First-principles data

formula  symmetry  case  theory  remark  result  measured
MoZn6  Fm-3m, No. 225  -  LDA  -  density of electronic states g(E) within roughly 0.2 eV on either side of the Fermi level 0.730 states/eV per atom  -
Sr2NiCu3Si2  P3m1, No. 156  -  r²SCAN  -  absorptive part of the interband relative permittivity at 3 eV 6.3; absorptive part of the interband relative permittivity at 5 eV 5.0  -
ZrPd2Au2  C2/m, No. 12  -  r²SCAN  -  Drude plasma frequency 4.02 eV; root mean square (RMS) electron velocity on the Fermi surface 4.98 ×10⁵ m/s; figure of merit ρ0λ 15.7 ×10⁻¹⁶ Ω m²; smallest principal plasma frequency 3.55 eV; max. plasma freq. 4.49 eV; ρλ product along the best axis 12.0 ×10⁻¹⁶ Ω m²  -
MgSnZn2O4  Pmm2, No. 25  -  r²SCAN+rVV10  -  lowest optical phonon frequency at Γ (imaginary shown as negative) 83.09 cm-1  -
Ca5Sb2  C2/c, No. 15  -  r²SCAN+rVV10  -  ρλ figure of merit along the worst transport axis 102 ×10⁻¹⁶ Ω m²; transport spin polarisation 91 %  -
SrCu4Sn  F-43m, No. 216  -  r²SCAN  -  electric field gradient Vzz at Sr 0.00 ×10²¹ V/m²; electric field gradient Vzz at Cu -5.11 ×10²¹ V/m²; EFG asymmetry parameter η at the Cu site 0.00; magnitude of CQ(Cu) 27.2 MHz; highest pure quadrupole resonance frequency of copper 13.6 MHz; electric field gradient Vzz at Sn 0.00 ×10²¹ V/m²  -
Ba5CaTe6  C2/m  -  r²SCAN+rVV10 shifted to the HSE06 gap  -  calculated E_onset − Eg 0.44 eV; E_onset (direct absorption, α = 10/μm) 2.92 eV; direct-transition absorption coefficient α(589 nm) 0.00 per μm; ideal solar cell efficiency for a 0.5 μm thick absorber with direct absorption only 7.0 %  -
BaPt2InSn  P4/nmm  -  r²SCAN  -  absorptive part of the interband relative permittivity at 3 eV 6.7; absorptive part of the interband relative permittivity at 5 eV 6.5  -
hexagonal antiperovskite Ba3SbN  -  -  derived from AMSET without the carriers' screening of phonons (r²SCAN's bands fitted to HSE06's, with spin-orbit coupling), and from the phonons' Boltzmann equation (r²SCAN+rVV10)  -  peak p-type ZT at 600 K with the lattice thermal conductivity scaled from 300 K 0.247  -
Mg4GeS6  Cc, No. 9  -  r²SCAN  -  electron effective mass at 17° from the normal to the bc plane 0.34 mₑ; electron m* at 17° relative to the c axis 0.36 mₑ; electron effective mass along b 0.37 mₑ  -
Sc6SbSe2S3  C2/m, No. 12  -  r²SCAN  -  real part of the dielectric function at 633 nm -1.8; ε2 at 633 nm 8.1  -
Th2CoC2  I4/mmm, No. 139  -  r²SCAN  -  heat of formation -0.37 eV per atom  -
C12H11Br2NO4  P-1, No. 2  -  r²SCAN+rVV10  -  electron band mass 8.40 mₑ  -
sodium phosphide (0001) [P6_3/mmc]/thallium bismuth sulfide (0001) [R-3m]  -  -  r²SCAN+rVV10 with HSE06 band edges  -  band offset VBM(Na3P) − VBM(TlBiS2) 0.29 eV  -
Mg2Ta2Ir3  R-3m, No. 166  neutral iridium-site vacancy (11-fold site), 28-atom simulation cell, with respect to the elemental phases  GGA-PBEsol  -  formation enthalpy 3.24 eV  -
SrLaGe4  I-4m2  -  r²SCAN  -  Drude plasma frequency 3.55 eV; root mean square (RMS) electron velocity on the Fermi surface 6.03 ×10⁵ m/s; figure of merit ρ0λ 25.1 ×10⁻¹⁶ Ω m²; smallest principal plasma frequency 3.02 eV; max. plasma freq. 3.78 eV; ρλ product along the best axis 23.5 ×10⁻¹⁶ Ω m²  -
chromium(III) fluoride  R-3c, No. 167  -  B3LYP  -  calculated band gap 5.16 eV  -
C15 NbCo2  -  uniaxial [001] strain of +1.5%  GGA-PBEsol  -  volume per atom 12.3 Å³/atom  unstrained NbCo2 (Fd-3m): volume = 12.95 Å³/atom (diffraction)
MnRu7Si8  R3, No. 146  double counting: fixed, bands: pbesol, kelvin: 600  PBEsol+DMFT at 600 K with a fixed double counting  -  magnetic-ion share of the DMFT DOS at the gap edge where that share is smaller (0 if gapless or if a wide band sets the gap) 0.00 %  -
LaY2Ru  Cmcm  -  r²SCAN  metallic, and in good metals electrons carry most of the heat  K/μ 2.29; longitudinal wave velocity 3.39 km s⁻¹; transverse acoustic velocity 1.78 km s⁻¹; Debye velocity 1.99 km s⁻¹; TD 193 K; glass limit of κ_lat 0.41 W m⁻¹ K⁻¹  -
Co3PdNi4  C2/m, No. 12  (100) in-plane biaxial strain of +2%, no out-of-plane cell relaxation  GGA-PBEsol  -  mean NN distance 2.456 Å; shortest Pd nearest-neighbour distance 2.548 Å; maximum first-shell Pd–neighbour separation r_max 2.592 Å  -
Ti2VCl6  C2/m, No. 12  -  r²SCAN+U+rVV10  -  maximum spin moment within an atomic sphere 2.48 Bohr magnetons  -
Ir4Si5  P2_1/m, No. 11  at T = 300 K  r²SCAN  metallic, and in good metals electrons carry most of the heat; the lattice part leaves out scattering by electrons, so may be too high  electron thermal conductivity ke at 300 K (WF law) 24 W m⁻¹ K⁻¹; κ_lat 8.1 W m⁻¹ K⁻¹; lattice thermal conductivity κ_pure of isotopically pure material 8.1 W m⁻¹ K⁻¹; lattice thermal conductivity at a crystallite size of 100 nm 4.9 W m⁻¹ K⁻¹; phonon thermal diffusivity Dph 3.3 mm²/s; isochoric volumetric heat capacity 2.48 MJ/(m³ K); heat-capacity-weighted anharmonic linewidth-to-frequency ratio in percent 1.1  -
CuNiGe3O8  Cm, No. 8  -  GGA-PBEsol  doubtful: the gap is so narrow that the bands may be inverted  electron band mass 4.04 mₑ  -
MoNb3C2N2  P4/mmm, No. 123  -  GGA-PBEsol  -  lowest optical phonon frequency at Γ (imaginary shown as negative) -149.5 cm-1  -
BiMgTeO6  P-31c, No. 163  -  HSE06 with spin–orbit coupling  -  Seebeck coefficient at zero doping and T = 300 K 6 μV/K; Seebeck coefficient at zero doping and T = 600 K 6 μV/K; Seebeck coefficient at zero doping and T = 900 K 9 μV/K  -
YNiZnSi2  I-4m2  (100) surface, 7.8 Å film  LDA  -  workfunction 4.11 eV  -
MnCrTi3(PO4)6  P1  -  r²SCAN+U  -  energy above the convex hull 22 meV/atom; calculated density 3.09 g/cm³  -
InGa2AlAs4  Pmm2, No. 25  (100) plane strained biaxially by +0.8%  HSE  without LO-TO splitting  top zone-centre optical mode 372 cm-1  -
Ba3Al2S6  C2/c, No. 15  at T = 300 K  r²SCAN+rVV10  -  frequency below which phonons contribute 50% of κL in 100 nm grains 37 cm-1; frequency below which phonons contribute 90% of κL in 100 nm grains 163 cm-1  -
La6InGa2  P-62m  -  GGA-PBEsol  -  calculated band gap 0.00 eV  -
AgZnCrF6  P-31c  -  r²SCAN+U  -  root-mean-square displacement of Ag along one axis at 298 K 0.126 Å; root-mean-square displacement of Zn along one axis at 298 K 0.118 Å; root-mean-square displacement of Cr along one axis at 298 K 0.106 Å; root-mean-square displacement of F along one axis at 298 K 0.138 Å  -